Calculated properties

We ran HSE06+D3(BJ) on Sc₂Bi₂Sb₂S₉ in Cm and found that its theoretical smallest direct gap is 1.741 eV.

When Sr₃Ga₃Ge₂TaO₁₄ in P321 is calculated with r²SCAN+D3(BJ), the theoretical smallest direct gap is 4.382 eV.

Experimentally, WSSe (alloy, P63/mmc) has an optical gap of 1.77 eV (1 layer, micro-photoluminescence peak). When WSSe in R3m (at 4 GPa) is calculated with LMBJ, the theoretical smallest direct gap is 1.905 eV.

We ran DFT-r2SCAN on Pb₂Nb₂O₇ (lead niobium oxide) in C2/m and found that its theoretical smallest direct gap is 3.005 eV.

When K₃ClBr₂ in P3̄m1 is calculated with DFT-HSE06, the theoretical smallest direct gap is 5.617 eV, the Hill shear modulus is 8.46 GPa, the E_VRH is 21.40 GPa, the C11 is 25.68 GPa, the C12 is 8.46 GPa and the C13 is 11.21 GPa.

As measured, SiC (cubic, F-43m) at ambient pressure has a smallest direct gap of 6.0 eV (300 K). When 4H-carborundum (at 7.5 GPa) is calculated with DFT-HSE06, the theoretical smallest direct gap is 4.467 eV.

We ran DD-r²SCANH on Ba₃In₄O₉ (barium indium oxide) in R3̄ (on the lattice of Ba3Sc4O9) and found that its theoretical smallest direct gap is 4.510 eV.

We ran HSE12s+SOC on Cs₂Al₂P₂S in C2/m (+2% biaxial strain in the (001) plane) and found that its theoretical smallest direct gap is 2.730 eV, its strain energy is 5.493 meV/atom and its average in-plane normal stress (+ tensile, − compressive) is 1.524 GPa.

We ran PBE0 on Cs₂RbKCd₄Sb₄ in C2/m and found that its theoretical smallest direct gap is 1.308 eV.

We ran DFT-HSE06 on CuIn3P2Se2 in P-4m2 and found that its theoretical smallest direct gap is 0.887 eV.

We ran WC on Li₇TaO₆ (lithium tantalum oxide) in R3 (+1% biaxial strain in the (10-10) plane) and found that its theoretical smallest direct gap is 4.686 eV.

When BaAg2GeSSe3 in P1 (-1% uniaxial strain along [100]) is calculated with GW (G0W0 from r²SCAN), the theoretical smallest direct gap is 1.580 eV.

We ran DFT-HSE06 on NaBaP (sodium barium phosphide) in P4/nmm and found that its theoretical smallest direct gap is 1.238 eV.

In the lab, unstrained BaCd2P2 (P-3m1) shows a band gap of 1.46 eV (powder, photoluminescence). We ran DFT-PBEsol on BaCd₂P₂ (barium cadmium phosphide) in P3̄m1 (-1.5% biaxial strain in the (11-20) plane) and found that its theoretical smallest direct gap is 0.789 eV.

We ran GW (G0W0 from r²SCAN) on chloranil (C₆Cl₄O₂) (-0.75% biaxial strain in the (001) plane) and found that its theoretical smallest direct gap is 4.215 eV.

We ran M05 on Na₂InBiCl₆ (sodium indium bismuth chloride) in R3 (on the lattice of Na2InBiBr6) and found that its theoretical smallest direct gap is 4.936 eV.

When TiMnRhGe (titanium manganese rhodium germanide) in F4̄3m is calculated with HISS, the theoretical smallest direct gap is 2.093 eV.

When Cs₂AcLaSe₄ (cesium actinium lanthanum selenide) in P2/m is calculated with DSH, the theoretical smallest direct gap is 3.826 eV.

We ran HSE06+D3 on YHBr₂ in P6₃/mmc (+1.2% biaxial strain in the (0001) plane) and found that its theoretical smallest direct gap is 4.677 eV, its strain energy is 2.233 meV/atom and its average in-plane normal stress (+ tensile, − compressive) is 1.335 GPa.

In experiments on BeGeN2 (Pmc21), the band gap is 4.9 eV (powder, diffuse reflectance). We ran DSH on BeGeN2 in I-42d and found that its theoretical smallest direct gap is 5.114 eV.

We ran DFT-HSE06 on Pb2Cd2S3Te in Cm (+1.6% uniaxial strain along [010]) and found that its theoretical smallest direct gap is 1.755 eV, its strain energy is 1.552 meV/atom and its applied uniaxial stress (σ > 0 for tension) is 1.131 GPa.

We ran DSH+SOC on LuTaN₂O in Ima2 and found that its theoretical smallest direct gap is 2.638 eV.

We ran ωB97X on YSO in Cmce and found that its theoretical smallest direct gap is 8.113 eV.

We ran B3LYP+SOC on LuTaS₄ (lutetium tantalum sulfide) in C2/c and found that its theoretical smallest direct gap is 2.007 eV.